Simulation summary

r2SCAN+D4 gives GaSeCl (Pnnm) an average volume per atom of 25.3 Å3/atom. r2SCAN meta-GGA predicts that YCuO$_{2}$ (P4/nmm, tetragonal) has an average volume per atom of 12.5 Å3/atom. r2SCAN meta-GGA predicts that CuRh (P$\bar{3}$m1, trigonal) has an average volume per atom of 12.8 Å3/atom. MACE-MPA-0 (machine-learned potential) predicts that NiPtCu$_{2}$ (I4/mmm, tetragonal) has an average volume per atom of 12.7 Å3/atom. r2SCAN+U predicts that Cu$_{2}$NiO$_{4}$ (C2/c, monoclinic) has an average volume per atom of 9.7 Å3/atom. DFT (PBEsol) gives δ-AuSn (P6$_{3}$/mmc, hexagonal) (+1.6% biaxial strain in the (11-20) plane) an average volume per atom of 22.8 Å3/atom. Experimentally, unstrained AuSn (P63/mmc) has a volume of 22.35 Å³/atom (diffraction). r2SCAN+rVV10 gives barium iodide (BaI$_{2}$) (P$\bar{3}$m1, trigonal) an average volume per atom of 51.2 Å3/atom. Experiment gives BaI2 (Pnma) a volume of 42.18 Å³/atom (diffraction). DFT (PBE) gives LiAlW$_{2}$O$_{8}$ (P2, monoclinic) (-0.75% biaxial strain in the (100) plane) an average volume per atom of 10.5 Å3/atom. GFN1-xTB (tight binding) predicts that Si$_{2}$GeSn (P$\bar{4}$m2, tetragonal) has an average volume per atom of 24.9 Å3/atom. HSEsol predicts that cubic magnesium germanide has an average volume per atom of 21.2 Å3/atom. r2SCAN meta-GGA predicts that K$_{5}$AlS$_{4}$ (I$\bar{4}$, tetragonal) has an average volume per atom of 31.5 Å3/atom. DFT (PBE) predicts that BCAO (BaCo$_{2}$(AsO$_{4}$)$_{2}$) (P$\bar{1}$, triclinic) has an average volume per atom of 13.6 Å3/atom. Experiment gives BaCo2(AsO4)2 (R-3) a volume of 13.08 Å³/atom (293 K, diffraction). optB86b-vdW gives K$_{2}$ZnI$_{2}$F$_{2}$ (I4/mmm, tetragonal) an average volume per atom of 24.4 Å3/atom. DFT (PBEsol) gives B2 RhMg an average volume per atom of 14.7 Å3/atom. Measurements on it find a volume of 14.88 Å³/atom (diffraction). PET-OMAD-S (machine-learned potential) predicts that 3R-calcium digermanide has an average volume per atom of 23.4 Å3/atom. r2SCAN+rVV10 predicts that Cs3Tl2Cl5 (P-1) has an average volume per atom of 31.8 Å3/atom. DFT (PBE) predicts that AlBAs$_{2}$ (R3m, rhombohedral) has an average volume per atom of 18.7 Å3/atom. EAM (force field) predicts that bcc niobium (at 3 GPa) has an average volume per atom of 17.8 Å3/atom. As measured, Nb (Im-3m) at ambient pressure has a volume of 18.07 Å³/atom (diffraction). DFT (PBE) predicts that L12 scandium trialuminide (Pm$\bar{3}$m, cubic) has an average volume per atom of 17.3 Å3/atom. r2SCAN+D4 predicts that thiodithiazyl dichloride (N$_{2}$S$_{3}$Cl$_{2}$) (P2$_{1}$, monoclinic) has an average volume per atom of 22.0 Å3/atom. r2SCAN meta-GGA predicts that TiAl3-type Pd3In (I4/mmm) has an average volume per atom of 16.0 Å3/atom. rev-vdW-DF2 gives Zr$_{2}$SeBr$_{5}$ (Amm2, orthorhombic) an average volume per atom of 30.8 Å3/atom. DFT (PBE) predicts that Y3In (Pm-3m) has an average volume per atom of 28.8 Å3/atom. r2SCAN+U+rVV10 gives KTiCl$_{3}$ (C2/m, monoclinic) an average volume per atom of 25.4 Å3/atom. r2SCAN meta-GGA gives CuZn$_{2}$GaS$_{4}$ (I$\bar{4}$, tetragonal) an average volume per atom of 19.1 Å3/atom. When CuZn2GaS4 (I-42m) is measured, the volume is 19.03 Å³/atom (299 K, diffraction). SevenNet-l3i5+D3(BJ) (machine-learned potential) gives LiNO3 (R-3c, #167) an average volume per atom of 9.7 Å3/atom. r2SCAN meta-GGA gives ThUAs$_{2}$ (P4/mmm, tetragonal) an average volume per atom of 26.8 Å3/atom. DFT (PBE) gives Ni$_{3}$Al$_{6}$Si (R$\bar{3}$m, rhombohedral) an average volume per atom of 14.4 Å3/atom. r2SCAN meta-GGA predicts that La2Si2O7 (C2/m) has an average volume per atom of 14.7 Å3/atom. In experiments on La2Si2O7 (P-1), the volume is 13.17 Å³/atom (diffraction). r2SCAN meta-GGA gives SrCaNp$_{2}$O$_{8}$ (C2/m, monoclinic) an average volume per atom of 13.3 Å3/atom. r2SCAN meta-GGA predicts that Zr$_{2}$Co$_{2}$In (P4/mbm, tetragonal) has an average volume per atom of 17.4 Å3/atom. r2SCAN meta-GGA predicts that NbWRhAl (P4mm, tetragonal) has an average volume per atom of 15.5 Å3/atom.